First-principles data

Compound & Space group & Case & experimental value & Method & Calculated min. direct gap [eV] \\
\hline
HfZrO$_4$(010) & P2$_1$/m & slab thickness = 7.2 Å & - & PBE0@PBE & 6.239 \\
Al$_2$BP$_3$ & P3m1 & - & - & HSE06 & 2.075 \\
BiSbSeTe$_2$ & - & atomically thin sheet & - & HSE03 & 1.333 \\
zinc blende BP & F-43m & - & BP (F-43m): smallest direct gap = 4.25 eV (film, photo- and electroreflectance) & GW (G0W0@PBE) & 4.284 \\
Bi$_2$S$_3$ & - & atomically thin sheet, bilayer, parallel stacking, S over Bi & - & r²SCAN+D3(BJ) & 1.099 \\
InGaSSe & P-6m2 & uniaxial strain ∥ [1-100]: -3% & - & GW (G0W0@PBEsol) & 1.510 \\
tetragonal GeS2 & I-42d & - & - & LDA & 2.459 \\
KMgBi & P4/nmm & +2.25% shear strain between [100] and [001] & unstrained KMgBi (P4/nmm): band gap = 0.02 eV (single crystal, 5.2 K, scanning tunnelling spectroscopy) & r2SCAN & 0.967 \\
Ga$_2$SeS & - & atomically thin sheet & - & HSE06@PBE & 3.233 \\
B2AsSb & R3m & at 2 GPa & - & HSE06@PBE & 2.237 \\
CaC$_2$ & I4/mmm & pressurized to 5 GPa & - & HSE06@PBE & 3.435 \\
AlBN$_2$ & P3m1 & - & - & GW (G0W0@PBE) & 6.628 \\
Rb$_2$TaNbO$_6$ & Pm & - & - & PBE0@PBE & 5.027 \\
zinc-blende AlP & F-43m & +2% uniaxial strain along [111] & unstrained AlP (zincblende, F-43m): smallest direct gap = 3.63 eV (4 K, optical) & GW (G0W0@PBE) & 3.902 \\
rock salt MgS & - & - & - & PBE+D3(BJ) & 3.639 \\
β-cristobalite SiO$_2$ & I-42d & pressurized to 4 GPa & SiO2 (P42/mnm) at ambient pressure: optical gap = 8.75 eV (single crystal, 290 K, optical absorption threshold) & HSE06@PBE & 8.302 \\